{"formula": "ordered Mg0.4Cd0.6S", "sg": "R3m", "xc": "PBEsol", "wavenumber of the lowest-lying optical phonon at the Brillouin zone centre (negative if imaginary) [cm⁻¹]": 30.16, "ε∞ (isotropic average)": 5.324, "polarization-averaged long-wavelength refractive index": 2.307, "birefringence (ne − no)": -0.026}
{"formula": "Li2CaTiO4", "sg": "I-42m", "xc": "HSE06", "theoretical minimum direct energy gap [eV]": 6.25, "theoretical fundamental gap including spin–orbit effects [eV]": 6.24}
{"formula": "a-Y15.2Al13.3Si9.5O61.9", "xc": "r2SCAN", "remark": "a learned potential made the glass", "energy of formation per atom [eV per atom]": -3.354}
{"formula": "Cu2ZnSnSe4", "sg": "I-42m", "xc": "r2SCAN, corrected for spin-orbit coupling", "E_form [eV per atom]": -0.5, "experimental value": "Cu2ZnSnSe4 (I-4): formation enthalpy -392 kJ/mol (calorimetry of direct synthesis from the elements)"}
{"formula": "Pt6Cu3Al", "sg": "P21/m", "xc": "r2SCAN", "plasma frequency [eV]": 3.36, "r.m.s. Fermi speed [×10⁵ m/s]": 3.25, "product of resistivity and mean free path [×10⁻¹⁶ Ω m²]": 15.9, "min. plasma freq. [eV]": 2.85, "max. plasma freq. [eV]": 3.91, "resistivity × MFP along the best axis [×10⁻¹⁶ Ω m²]": 11.5}
{"formula": "Zr2PtS6", "sg": "P-3m1", "case": "uniaxial ε_[1-100] = +3%, ε⊥ = 0", "xc": "rVV10", "wavenumber of the lowest-lying optical phonon at the Brillouin zone centre (negative if imaginary) [cm⁻¹]": 24.74}
{"formula": "6H-BaTiO3", "case": "self-localized hole", "xc": "r2SCAN", "remark": "The perfect crystal gains by a distortion that a defect or a carrier set off in another calculation, so it is probably unstable at 0 K, and these numbers are for the undistorted form", "polaron self-trapping energy [eV]": 0.63, "energy level above the valence band maximum [eV]": 1.86, "energy cost of the lattice distortion [eV]": 1.23}
{"formula": "TiS2/monolayer GeSe junction", "xc": "r2SCAN+rVV10 with HSE06 band edges", "remark": "this method failed a lab check: a barrier's change between two contacts, against spectra", "electron barrier height [eV]": 1.81, "hole barrier height [eV]": 0.0605}
{"formula": "InGaZnO4", "sg": "P2/m", "case": "Al at the Zn position next to a vacancy on the In sublattice (Al_Zn–V_In), chemically ordered alloy", "xc": "HSE06", "remark": "Al_Zn–v_In(+1) can rearrange into a lower defect; the host may rearrange around Al_Zn–v_In(+1); Al_Zn–v_In can rearrange into a lower defect; the host may rearrange around v_In(0)", "pairing energy for Al_Zn^• + V_In^× -> (Al_Zn-V_In)^• (positive means attraction) [eV]": 0.22}
{"formula": "HfTe4Br6", "sg": "P-1", "xc": "r2SCAN+rVV10", "energy above the convex hull [meV per atom]": 10, "cohesive energy [eV per atom]": 3.13, "crystallographic density Dx [g/cm3]": 5.01, "formation energy with SOC [eV per atom]": -0.803}
{"formula": "FeRhSe2", "sg": "P-4m2", "xc": "r2SCAN+rVV10", "nearest-neighbour bond length d(Fe–Se) [Å]": 2.45, "nearest-neighbour bond length d(Rh–Se) [Å]": 2.45}
{"formula": "HfPSe", "sg": "Immm", "xc": "r2SCAN", "Fermi-level density of states [per eV per atom]": 0.14}
{"formula": "AgAuAl2Te4", "sg": "I-4", "xc": "r2SCAN and r2SCAN+rVV10", "static dielectric constant ε0": 12}
{"formula": "Mg14HfZn", "sg": "Amm2", "xc": "r2SCAN", "Fermi-level density of states [per eV per atom]": 0.40}
{"formula": "MgGeBi2", "sg": "R-3m", "xc": "r2SCAN+rVV10", "E_form [eV per atom]": 0.0}
{"formula": "wolframite-type MgMoO4", "case": "Na in an interstitial position (Na_i)", "xc": "r2SCAN, against HSE06's band edges", "donor ionisation energy (EC − ED) [eV]": 0.91, "energy separation between the deepest defect level and the nearest band edge [eV]": 0.91}